PdGeS3 (C2/m); rVV10; atomic volume 22.0 A^3/atom
CuPd4Sr2Sb3 (P-4m2); DFT (r2SCAN); atomic volume 22.1 A^3/atom
Ta3MoN2 (P3m1), -1.5% biaxial strain in the (0001) plane; r2SCAN+SOC; atomic volume 12.9 A^3/atom
AlGaTe2Se (Cc); DFT (PBEsol); atomic volume 29.2 A^3/atom
Ca3Co2Cu2P4 (P-3m1); DFT (r2SCAN); atomic volume 17.3 A^3/atom
Cu4LaAs2 (P4_2/mnm); DFT (r2SCAN); atomic volume 16.4 A^3/atom
Na2ZnGe2S6 (Cc); DFT (r2SCAN); atomic volume 23.4 A^3/atom; vs experiment: volume 22.68 Å³/atom (293 K, diffraction)
Al2GaIn2P5 (I-4m2); MACE-MPA-0 (machine-learned potential); atomic volume 23.0 A^3/atom
IrCuBiO6 (Pc); r2SCAN+U; atomic volume 11.8 A^3/atom
URbO3Br (P2_1/m); DFT (r2SCAN); atomic volume 22.5 A^3/atom
Pb4SrBaAs4 (P2/m); optB88-vdW; atomic volume 33.3 A^3/atom
Sr3Cd2SnGe (Imm2); PET-OMat-S (machine-learned potential); atomic volume 32.5 A^3/atom